DFT results

Formula & Space group & Method & Remark & RI & Birefringence δ & measured \\
\hline
double perovskite lanthanum magnesium titanate & - & r2SCAN0 & of the electrons alone, at long wavelengths & 2.07 & 0.0300 & - \\
KTiO(AsO4) (KTA) & Pna21 & PBE+D3 & of the electrons alone, at long wavelengths & 1.95 & 0.130 & size of the birefringence = 0.0863 (at 1064 nm) \\
ScNb2O6 & P42/mnm & PBEsol+U, of the electrons alone, at long wavelengths & - & 2.430 & 0.083 & - \\